## ScNiPdZn (F-43m)
r2SCAN meta-GGA results
plasma frequency: 6.30 eV
rms Fermi velocity: 6.05 ×10⁵ m/s
resistivity times mean free path: 7.71 ×10⁻¹⁶ Ω m²

## Cs2CaCrI6 (C2/m)
r²SCAN+U+rVV10 results
mean electron effective mass: 3.10 electron masses

## Li2CdSnBr6 (R3)
r2SCAN meta-GGA results
lowest optical phonon at the zone centre (negative if imaginary): 50.82 cm⁻¹
mean electronic relative permittivity: 4.246
long-wavelength refractive index (mean over directions): 2.061

## Pt5Al (P-62m, No. 189)
PET-OMat-S (machine-learned potential) results
lowest optical phonon at the zone centre (negative if imaginary): 36.85 cm⁻¹

## Mg2NiCl6 (C2/m, No. 12)
r²SCAN+U+rVV10 shifted to the HSE06 gap results
refractive index at 589 nm (at 27° from a): 1.76
refractive index at 589 nm (at 42° from c): 1.80
refractive index at 589 nm (along b): 1.81

## Sb (Cmce, No. 64)
r²SCAN+rVV10 results
formation energy: 0.04 eV per atom
experiment: Sb (amorphous, IV explosive): formation enthalpy = 2.54 kcal/mol (298 K)

## Y2PdPt3Al4 (P-4m2, No. 115)
r2SCAN meta-GGA results
unscreened plasma energy of free electrons: 4.39 eV
least unscreened plasma energy over polarisations: 3.01 eV
lowest plasmon: 14.71 eV
plasmonic quality −ε1/ε2 at 633 nm: 0.64
sunlight absorbed by an opaque piece: 35 %
daylight through a 10 nm film: 37 %

## Y2SnF8 (C2/m, No. 12), hole-type charge carriers
HSE06 with spin–orbit coupling results
highest power factor over relaxation time (300 K): 8.9 ×10¹⁰ W/(m K² s)
highest power factor over relaxation time (600 K): 15 ×10¹⁰ W/(m K² s)
highest power factor over relaxation time (900 K): 19 ×10¹⁰ W/(m K² s)

## MgFe2O4 (Imma, No. 74)
r²SCAN+D3 results
remark: D3 may have made this false; the highest polar mode's
TO phonon at Γ: 678 cm⁻¹

## Sr2SnO4 (Cmce, No. 64), 119Sn Mössbauer spectrum
r2SCAN meta-GGA results
isomer shift against CaSnO3 or SnO2 (Sn): 0.11 mm/s
quadrupole splitting (Sn): 0.61 mm/s
field gradient Vzz (Sn): -7.30 ×10²¹ V/m²
field gradient's asymmetry (Sn): 0.21

## Zr9Mo4Ni (P63/mmc), neutral Mo vacancy, site 2a at 0 0 0, Mo-rich
r2SCAN meta-GGA results
unrelaxed formation energy: 3.30 eV

## K3B6O10Br (R3m, No. 160)
DFT (PBE) results
volume: 13.6 Å³ per atom
experiment: volume = 13.08 Å³/atom (293 K, diffraction)

## TlMnBrCl2 (P4/mmm, No. 123)
r²SCAN+U+rVV10 results
volume: 26.3 Å³ per atom

## La2N2Se (C2/c, No. 15)
r2SCAN meta-GGA results
bulk modulus: 84 GPa

## SrYPd2In4 (Amm2)
r2SCAN meta-GGA results
electrons per atom (filled shells, In 5p): 2.3
band centre from the Fermi level (filled shells, In 5p): -2.64 eV

## C18H14Cl2N2Pt (C2/c)
r²SCAN+rVV10 results
mean Bader charge (N): -1.25 e
mean Bader charge (H): 0.09 e
mean Bader charge (Pt): 0.69 e
mean Bader charge (C): 0.09 e
mean Bader charge (Cl): -0.53 e

## LaGa4 (Imma, No. 74)
r2SCAN meta-GGA results
absorption of a small sphere in water (400 to 700 nm): 11 μm²/μm³
absorption of a small sphere in water (700 to 1350 nm): 2.6 μm²/μm³

## In10GaSn4 (I4/m, No. 87)
r2SCAN meta-GGA results
plasma frequency: 5.19 eV
rms Fermi velocity: 11.3 ×10⁵ m/s
resistivity times mean free path: 22.0 ×10⁻¹⁶ Ω m²
lowest plasma frequency: 5.02 eV
highest plasma frequency: 5.27 eV
resistivity times mean free path along best axis: 21.4 ×10⁻¹⁶ Ω m²

## TiRh5In4 (P4/mmm, No. 123)
r2SCAN meta-GGA results
field gradient Vzz (Ti): 2.03 ×10²¹ V/m²
field gradient's asymmetry (Ti): 0.00
quadrupole coupling size (Ti): 12.1 MHz
highest NQR line (Ti): 2.60 MHz

## CrNiRu (P21/m, No. 11)
r2SCAN meta-GGA results
states at the Fermi level per eV per atom of its element (Cr 3d): 0.75
states at the Fermi level per eV per atom of its element (Ni 3d): 0.78
states at the Fermi level per eV per atom of its element (Ru 4d): 0.81

## K2NaFeO3 (Cmme, No. 67)
r²SCAN+U results
formation energy: -1.69 eV per atom

## 2-MnP4
vdW-DF-cx results
formation energy: -0.44 eV per atom

## AgMnAs2O7 (C2, No. 5)
r²SCAN+U and HSE06 results
electronic permittivity: 4.14
ionic permittivity: 6.75
refractive index: 2.03
birefringence: 0.194
reflectance below the gap: 0.116
electronic polarisability: 16.9 Å³ per formula unit

## Mg2HgTe3 (Cc, No. 9)
r²SCAN+rVV10 results
shear modulus: 13.0 GPa
Young's modulus: 35.3 GPa
Poisson ratio: 0.35
density: 5.17 g/cm³
hydrostatic bulk modulus: 39.8 GPa
universal anisotropy index: 1.0